Measured properties

formula, source, cell volume V [Å³]
"NaBeSb (P63/mmc, Z = 2, single crystal, powder and single-crystal diffraction)", lab-measured, 139
"RbTlO2 (α-NaFeO2 type, R-3m, hexagonal axes, Z = 3)", lab-measured, 198
"HfV2 (C15 (MgCu2 type), Fd-3m, 24 atoms per cell, X-ray diffraction)", lab-measured, 400
"CuCrO2 (delafossite 3R, R-3m, hexagonal axes, 12 atoms per cell, 300 K, hexagonal setting, powder XRD)", lab-measured, 131
"Ca2MnAlO5 (Ima2, 36 atoms per cell, powder XRD)", lab-measured, 430
"NpS (Fm-3m, 8 atoms per cell, 300 K)", lab-measured, 169
"NpF5 (tetragonal, I4/m, Z = 2)", lab-measured, 190
"CoPSe (Pbca, 24 atoms per cell, cell quoted from ICSD 624624)", lab-measured, 351
"C11H8NO (P-1, Z = 2, 123 K, diffraction)", lab-measured, 382
"Ba2Li2P12Pb7O40 (P-1, 63 atoms per cell, 296 K, diffraction)", lab-measured, 879
"ZrV2 (C15, Fd-3m, 24 atoms per cell, X-ray diffraction)", lab-measured, 412
"Fe2CuS3 (Pnma, 24 atoms per cell, diffraction)", lab-measured, 446